Simulation summary

When MgNbRuIr (F-43m) is calculated with PET-OMAD-S (machine-learned potential), the minimum optical phonon frequency ω_min at the Γ point (imaginary modes negative) is 182.2 1/cm, the coefficient of linear expansion at room temperature averaged over the three principal axes is 7.391 ppm/°C, the Gruneisen gamma at room temperature is 1.851, the molar heat capacity at constant pressure and 300 K is 92.24 J/(mol K) and the S_298.15 is 113.32 J/(mol K).
We ran r2SCAN on CaCd₂La (Fm3̄m) and found that its minimum optical phonon frequency ω_min at the Γ point (imaginary modes negative) is 71.52 1/cm, its coefficient of linear expansion at room temperature averaged over the three principal axes is 14.62 ppm/°C, its Gruneisen gamma at room temperature is 1.335, its molar heat capacity at constant pressure and 300 K is 101.28 J/(mol K) and its S_298.15 is 189.36 J/(mol K).
When OsSb2 (Pnnm) is calculated with PBEsol, the minimum optical phonon frequency ω_min at the Γ point (imaginary modes negative) is 92.89 1/cm, the coefficient of linear expansion at room temperature averaged over the three principal axes is 6.148 ppm/°C, the Gruneisen gamma at room temperature is 1.411, the molar heat capacity at constant pressure and 300 K is 71.73 J/(mol K) and the S_298.15 is 103.32 J/(mol K).
We ran PBEsol on C₄Si₃Ti (P4̄m2) and found that its minimum optical phonon frequency ω_min at the Γ point (imaginary modes negative) is 175.3 1/cm, its coefficient of linear expansion at room temperature averaged over the three principal axes is 2.341 ppm/°C, its Gruneisen gamma at room temperature is 0.633, its molar heat capacity at constant pressure and 300 K is 120.16 J/(mol K) and its S_298.15 is 85.84 J/(mol K).
When germanium oxide (GeO₂) (Pna2₁) is calculated with PBEsol, the minimum optical phonon frequency ω_min at the Γ point (imaginary modes negative) is 81.74 1/cm, the coefficient of linear expansion at room temperature averaged over the three principal axes is 7.474 ppm/°C, the Gruneisen gamma at room temperature is 0.231, the molar heat capacity at constant pressure and 300 K is 53.52 J/(mol K) and the S_298.15 is 60.96 J/(mol K). In the lab, GeO2 (amorphous) shows a linear thermal expansion coefficient of 7.7 10⁻⁶/K and a Grüneisen parameter of 0.2 (293 K). In the lab, GeO2 (phase not stated) shows a heat capacity of 12.45 cal/(mol K) (298 K) and a standard entropy of 39.7 J/(mol K) (298 K).
We ran PBEsol on NaPSr (P6̄2m) and found that its minimum optical phonon frequency ω_min at the Γ point (imaginary modes negative) is 89.96 1/cm, its coefficient of linear expansion at room temperature averaged over the three principal axes is 18.42 ppm/°C, its in-plane (⊥ c) coefficient of linear thermal expansion at room temperature is 18.54 ppm/°C, its linear expansion coefficient α_∥c at room temperature is 18.17 ppm/°C, its Gruneisen gamma at room temperature is 1.412 and its molar heat capacity at constant pressure and 300 K is 72.63 J/(mol K).
We ran PBEsol on GaAlN2 (R3m) and found that its minimum optical phonon frequency ω_min at the Γ point (imaginary modes negative) is 111.9 1/cm, its coefficient of linear expansion at room temperature averaged over the three principal axes is 3.539 ppm/°C, its in-plane (⊥ c) coefficient of linear thermal expansion at room temperature is 3.557 ppm/°C, its linear expansion coefficient α_∥c at room temperature is 3.501 ppm/°C, its Gruneisen gamma at room temperature is 0.826 and its molar heat capacity at constant pressure and 300 K is 66.24 J/(mol K).
When Cd₂MgS₂Se (I4̄m2) is calculated with PBEsol, the minimum optical phonon frequency ω_min at the Γ point (imaginary modes negative) is 47.77 1/cm, the coefficient of linear expansion at room temperature averaged over the three principal axes is 4.126 ppm/°C, the Gruneisen gamma at room temperature is 0.460, the molar heat capacity at constant pressure and 300 K is 138.72 J/(mol K) and the S_298.15 is 210.48 J/(mol K).
We ran PBEsol on Au₂Y (I4/mmm) and found that its minimum optical phonon frequency ω_min at the Γ point (imaginary modes negative) is 79.69 1/cm, its coefficient of linear expansion at room temperature averaged over the three principal axes is 13.24 ppm/°C, its in-plane (⊥ c) coefficient of linear thermal expansion at room temperature is 14.79 ppm/°C, its linear expansion coefficient α_∥c at room temperature is 10.16 ppm/°C, its Gruneisen gamma at room temperature is 2.233 and its molar heat capacity at constant pressure and 300 K is 75.72 J/(mol K).
We ran PET-OMAD-S (machine-learned potential) on M-type LuTaO4 (C2/c) and found that its minimum optical phonon frequency ω_min at the Γ point (imaginary modes negative) is 96.27 1/cm, its coefficient of linear expansion at room temperature averaged over the three principal axes is 14.91 ppm/°C, its Gruneisen gamma at room temperature is 2.212, its molar heat capacity at constant pressure and 300 K is 121.02 J/(mol K) and its S_298.15 is 132.48 J/(mol K).
We ran r2SCAN on N₂STi₂ (P3̄m1) and found that its minimum optical phonon frequency ω_min at the Γ point (imaginary modes negative) is 154.6 1/cm, its coefficient of linear expansion at room temperature averaged over the three principal axes is 9.199 ppm/°C, its in-plane (⊥ c) coefficient of linear thermal expansion at room temperature is 7.451 ppm/°C, its linear expansion coefficient α_∥c at room temperature is 12.70 ppm/°C, its Gruneisen gamma at room temperature is 1.923 and its molar heat capacity at constant pressure and 300 K is 96.50 J/(mol K).
We ran PET-OMAD-S (machine-learned potential) on CdAlBiS (R3m) and found that its minimum optical phonon frequency ω_min at the Γ point (imaginary modes negative) is 35.69 1/cm, its coefficient of linear expansion at room temperature averaged over the three principal axes is 7.993 ppm/°C, its in-plane (⊥ c) coefficient of linear thermal expansion at room temperature is 11.18 ppm/°C, its linear expansion coefficient α_∥c at room temperature is 1.613 ppm/°C, its Gruneisen gamma at room temperature is 0.800 and its molar heat capacity at constant pressure and 300 K is 93.24 J/(mol K).
When NZr₂ (P4₂/mnm) is calculated with PET-OMAD-S (machine-learned potential), the minimum optical phonon frequency ω_min at the Γ point (imaginary modes negative) is 42.18 1/cm, the coefficient of linear expansion at room temperature averaged over the three principal axes is 5.614 ppm/°C, the Gruneisen gamma at room temperature is 1.284, the molar heat capacity at constant pressure and 300 K is 62.91 J/(mol K) and the S_298.15 is 69.60 J/(mol K).
We ran PET-OMAD-S (machine-learned potential) on ordered Sc₀.₅Al₀.₅N (P3̄m1) and found that its minimum optical phonon frequency ω_min at the Γ point (imaginary modes negative) is 121.7 1/cm, its coefficient of linear expansion at room temperature averaged over the three principal axes is 8.619 ppm/°C, its Gruneisen gamma at room temperature is 1.838, its molar heat capacity at constant pressure and 300 K is 36.76 J/(mol K) and its S_298.15 is 29.02 J/(mol K).
When Ag₃Se₂TaTe₂ (Cmm2) is calculated with r2SCAN, the minimum optical phonon frequency ω_min at the Γ point (imaginary modes negative) is 35.09 1/cm, the coefficient of linear expansion at room temperature averaged over the three principal axes is 14.90 ppm/°C, the Gruneisen gamma at room temperature is 0.755, the molar heat capacity at constant pressure and 300 K is 194.72 J/(mol K) and the S_298.15 is 353.52 J/(mol K).
We ran PBEsol on PtRuSi₂Zr₂ (Pmn2₁) and found that its minimum optical phonon frequency ω_min at the Γ point (imaginary modes negative) is 98.82 1/cm, its coefficient of linear expansion at room temperature averaged over the three principal axes is 7.245 ppm/°C, its Gruneisen gamma at room temperature is 1.827, its molar heat capacity at constant pressure and 300 K is 138.96 J/(mol K) and its S_298.15 is 171.66 J/(mol K).
When NTaZr₃ (Pm3̄m) is calculated with LDA, the minimum optical phonon frequency ω_min at the Γ point (imaginary modes negative) is 131.6 1/cm, the coefficient of linear expansion at room temperature averaged over the three principal axes is 5.071 ppm/°C, the Gruneisen gamma at room temperature is 1.248, the molar heat capacity at constant pressure and 300 K is 111.75 J/(mol K) and the S_298.15 is 153.30 J/(mol K).
When ordered In₀.₂Al₀.₈N (Imm2) is calculated with PET-OMAD-S (machine-learned potential), the minimum optical phonon frequency ω_min at the Γ point (imaginary modes negative) is 117.9 1/cm, the coefficient of linear expansion at room temperature averaged over the three principal axes is 3.231 ppm/°C, the Gruneisen gamma at room temperature is 0.729, the molar heat capacity at constant pressure and 300 K is 32.84 J/(mol K) and the S_298.15 is 26.68 J/(mol K).
We ran r2SCAN on cotunnite-type calcium dihydride (CaH2) (Pnma) and found that its minimum optical phonon frequency ω_min at the Γ point (imaginary modes negative) is 121.4 1/cm, its coefficient of linear expansion at room temperature averaged over the three principal axes is 14.72 ppm/°C, its Gruneisen gamma at room temperature is 1.225, its molar heat capacity at constant pressure and 300 K is 38.37 J/(mol K) and its S_298.15 is 35.10 J/(mol K). Experiment gives it a heat capacity of 41 J/(mol K) (single crystal, 298 K) and a standard entropy of 42 J/(mol K) (298.15 K).
When CuAu-ordered Ga2AsSb (P-4m2) is calculated with PET-OMAD-S (machine-learned potential), the minimum optical phonon frequency ω_min at the Γ point (imaginary modes negative) is 66.20 1/cm, the coefficient of linear expansion at room temperature averaged over the three principal axes is 8.289 ppm/°C, the in-plane (⊥ c) coefficient of linear thermal expansion at room temperature is 7.214 ppm/°C, the linear expansion coefficient α_∥c at room temperature is 10.44 ppm/°C, the Gruneisen gamma at room temperature is 0.869 and the molar heat capacity at constant pressure and 300 K is 95.04 J/(mol K).
We ran PBEsol on NaAlSi (P4/nmm) and found that its minimum optical phonon frequency ω_min at the Γ point (imaginary modes negative) is 107.9 1/cm, its coefficient of linear expansion at room temperature averaged over the three principal axes is 19.43 ppm/°C, its in-plane (⊥ c) coefficient of linear thermal expansion at room temperature is 17.04 ppm/°C, its linear expansion coefficient α_∥c at room temperature is 24.23 ppm/°C, its Gruneisen gamma at room temperature is 1.319 and its molar heat capacity at constant pressure and 300 K is 69.87 J/(mol K).
When AlIn₂N₄Y (I4̄) is calculated with r2SCAN, the minimum optical phonon frequency ω_min at the Γ point (imaginary modes negative) is 137.4 1/cm, the coefficient of linear expansion at room temperature averaged over the three principal axes is 3.374 ppm/°C, the Gruneisen gamma at room temperature is 0.714, the molar heat capacity at constant pressure and 300 K is 150.00 J/(mol K) and the S_298.15 is 154.00 J/(mol K).
We ran PBEsol on Mg3N2 (P63/mmc) and found that its minimum optical phonon frequency ω_min at the Γ point (imaginary modes negative) is 138.0 1/cm, its coefficient of linear expansion at room temperature averaged over the three principal axes is 8.104 ppm/°C, its in-plane (⊥ c) coefficient of linear thermal expansion at room temperature is 8.860 ppm/°C, its linear expansion coefficient α_∥c at room temperature is 6.591 ppm/°C, its Gruneisen gamma at room temperature is 1.098 and its molar heat capacity at constant pressure and 300 K is 95.00 J/(mol K). Measurements on Mg3N2 (Ia-3) find a linear thermal expansion coefficient of 11.4 10⁻⁶/K (film, 100 nm, 300 to 900 K, X-ray diffraction). Measurements on Mg3N2 (α, Ia-3) find a heat capacity of 24.05 cal/(mol K) (293 K).
We ran r2SCAN on In₂SSn (I4̄2d) and found that its minimum optical phonon frequency ω_min at the Γ point (imaginary modes negative) is 42.52 1/cm, its coefficient of linear expansion at room temperature averaged over the three principal axes is 7.359 ppm/°C, its Gruneisen gamma at room temperature is 0.746, its molar heat capacity at constant pressure and 300 K is 96.00 J/(mol K) and its S_298.15 is 166.00 J/(mol K).